Calculated properties

Crystal	Symmetry	System	Functional	Volume [Å³/atom]	experiment
hexagonal Zn$_2$Pd$_3$Sr	P6/mmm	-	DFT-r2SCAN	18.2	-
KTl	P63/mmc	-	DFT-r2SCAN	39.1	-
tetragonal AgInSe$_2$	P$\bar{4}$2$_1$m	-	PET-OMat-S+D3(BJ) (machine-learned potential)	23.2	AgInSe2 (I-42d): volume = 27.00 Å³/atom (diffraction)
LiAg3Pb4Te4F4	I-42m	-	DFT-PBEsol	21.6	-
silicon-III	-	-1.5% uniaxial strain along [001]	r²SCANh	18.0	unstrained Si (Ia-3): volume = 18.26 Å³/atom (diffraction)
Ag3ZrTe4	P-43m	-	r²SCAN+rVV10	31.9	-
tetragonal cadmium telluromolybdate	P$\bar{4}$2$_1$m	-	r²SCAN+rVV10	13.8	volume = 14.05 Å³/atom (diffraction)
trigonal RhPdTlF$_6$	P312	-	DFT-r2SCAN	17.6	-